DFT results

With r²SCAN, we obtain for tetragonal Hf-Pd-Cu compound Hf8Pd3Cu (No. 123) a mean atomic volume of 19.1 Å³ per atom.
With PET-MAD-S 1.6 (machine-learned potential), we obtain for MgTiO3 (C2/m) a mean atomic volume of 11.6 Å³ per atom. Experiment gives MgTiO3 (R-3) a volume of 10.25 Å³/atom (diffraction).
Calculations on PdNi2Si4 (R-3m) with GGA-PBEsol yield a mean atomic volume of 13.5 Å³ per atom.
With r²SCAN, we obtain for monoclinic Zr-Co-Rh compound Zr4CoRh3 (No. 6) a mean atomic volume of 17.6 Å³ per atom.
With r²SCAN, we obtain for TaRuPdPt (Pmmm) a mean atomic volume of 15.0 Å³ per atom.
With r²SCAN, we obtain for tetragonal potassium cobalt silicide KCo2Si2 (No. 139) a mean atomic volume of 18.4 Å³ per atom.
With r²SCAN, we obtain for trigonal magnesium aluminum neptunium oxide MgAlNpO6 (No. 163) a mean atomic volume of 11.2 Å³ per atom.
Calculations on monoclinic molybdenum technetium oxide Mo2TcO8 (No. 12) with r²SCAN+U yield a mean atomic volume of 14.4 Å³ per atom.
With PET-MAD-S 1.6 (machine-learned potential), we obtain for triclinic Cu2InAlS2Se2 (No. 1) a mean atomic volume of 21.3 Å³ per atom.
Calculations on tetragonal La-Sc-Al compound LaSc5Al4 (No. 123) with PET-OMat-S (machine-learned potential) yield a mean atomic volume of 21.6 Å³ per atom.
Calculations on monoclinic Ba-Sr-Ca compound Ba6Sr2Ca (No. 11) with r²SCAN yield a mean atomic volume of 61.4 Å³ per atom.
With r²SCAN, we obtain for lacunar spinel AlMo4S8 (No. 216) a mean atomic volume of 18.0 Å³ per atom. When it is measured, the volume is 17.65 Å³/atom (diffraction).
With r²SCAN+rVV10, we obtain for orthorhombic scandium chromium tantalum oxide ScCrTaO7 (No. 43) a mean atomic volume of 13.2 Å³ per atom.
Calculations on Rb2AgCl3F (Immm) with r²SCAN+rVV10 yield a mean atomic volume of 25.9 Å³ per atom.
Calculations on HfTiCuZn (F-43m) with r²SCAN yield a mean atomic volume of 16.2 Å³ per atom.
Calculations on zircon-type terbium vanadate with HSEsol yield a mean atomic volume of 13.1 Å³ per atom. In the lab, it shows a volume of 13.44 Å³/atom (diffraction).
Calculations on X2-Sc2SiO5 (C2/c) with GGA-PBEsol yield a mean atomic volume of 11.6 Å³ per atom.
With r²SCAN, we obtain for rhombohedral palladium copper silicide Pd2CuSi4 (No. 166) a mean atomic volume of 15.1 Å³ per atom.
Calculations on Nb2Ge (P-62m) with r²SCAN yield a mean atomic volume of 17.1 Å³ per atom.
Calculations on trigonal PbSi5C4Ge2 (No. 156) with HSE12s yield a mean atomic volume of 14.5 Å³ per atom.
With HSE06, we obtain for rhombohedral In4Ga3P3As4 (No. 160) (under uniaxial strain of +1.5% in the [0001] direction) a mean atomic volume of 25.1 Å³ per atom.
With r²SCAN, we obtain for tetragonal ordered LaIn0.2Al0.8 (No. 123) a mean atomic volume of 28.4 Å³ per atom.
With r²SCAN+U, we obtain for monoclinic strontium cobalt ruthenium oxide Sr2CoRuO6 (No. 12) a mean atomic volume of 12.0 Å³ per atom.
With GGA-PBEsol, we obtain for SrPo (Fm-3m) a mean atomic volume of 38.6 Å³ per atom. In experiments on it, the volume is 39.23 Å³/atom (diffraction).